DFT results

We ran DFT-HSE06 on monoclinic Rb3UI2Cl6 in C2/m and found that its magnitude of the largest U magnetic moment within atomic spheres is 1.08 Bohr magnetons.

When tetragonal Fe5GeB2 in I4/mcm is calculated with DFT-r2SCAN, the magnetic moment on the germanium atom is -0.08 Bohr magnetons and the magnetic moment on the boron atom is -0.11 Bohr magnetons.

When orthorhombic AgZn2 in Cmcm is calculated with DFT-r2SCAN, the formation energy from the elements is 0.0 eV atom⁻¹.

When NbS2Br2 in C2/m is calculated with r²SCAN+rVV10, the square root of the per-axis mean-square displacement (MSD) of Nb at 298 K is 0.092 Å, the square root of the per-axis mean-square displacement (MSD) of S at 298 K is 0.118 Å and the square root of the per-axis mean-square displacement (MSD) of Br at 298 K is 0.113 Å.

When monoclinic Li2AlCrO4 in P2/m is calculated with r²SCAN+U, the formation energy from the elements is -2.7 eV atom⁻¹.

We ran r²SCAN+U on KNiScF6 in Imma and found that its conduction-band density-of-states effective mass is 6.2 m0, its 300 K effective density of conduction-band states N_C is 3.9e+20 per cm³, its energy difference from the first conduction band to the next with the same spin is 0.26 eV, its effective mass of holes is 5.5 m0, its density-of-states mass m_d* for holes is 15 m0 and its effective density of states at the valence band edge at 300 K is 1.4e+21 per cm³.

We ran DFT-HSE06 on Nb(Ti) in non-crystalline SrTiO3 (remark: this method failed its lab check; a learned potential made the glass) and found that its site-to-site spread (1σ) of the (+1/0) transition level above the valence band maximum is 0.17 eV.

When orthorhombic ZrRu3O8 in Immm (lattice fixed to that of TiRu3O8) is calculated with PBEsol+DMFT, the largest persistent d-electron local moment in the paramagnet is 1.127 Bohr magnetons, the largest instantaneous d-electron local moment is 1.913 Bohr magnetons and the mass enhancement factor is 2.270.

When SrGeO3 in P212121 is calculated with DFT-HSE06, the calculated band gap E_g is 5.4 eV. In experiments on SrGeO3 (cubic perovskite, Pm-3m), the band gap is 2.7 eV.

We ran r²SCAN with HSE06 band edges on Pr(Ga) in alpha-Ga4GeO8 (Wyckoff position 4i (0.46, 0, 0.28), at the chemical potential limit that most favours the defect) and found that its E_f(q = 0, E_F = E_VBM) is 1.63 eV.

We ran DFT-r2SCAN on cubic PtZnSn in F-43m (remark: metallic, and in good metals electrons carry most of the heat) and found that its Wiedemann–Franz electronic thermal conductivity at 300 K is 89 W/mK, its bulk/shear modulus ratio is 4.80, its longitudinal acoustic velocity is 3.82 km s⁻¹, its v_t is 1.54 km s⁻¹, its Debye sound velocity v_D is 1.74 km s⁻¹, its T_Debye is 193 K and its minimum lattice thermal conductivity κ_min is 0.53 W/mK.

When triclinic Na2SnSi2O7 in P-1 is calculated with DFT-r2SCAN, the effective mass of holes at an angle of 7° to [11−1] is 1.9 m0, the hole effective mass at 24° from the a axis is 3.6 m0 and the effective mass of holes at an angle of 19° to [011] is 21 m0.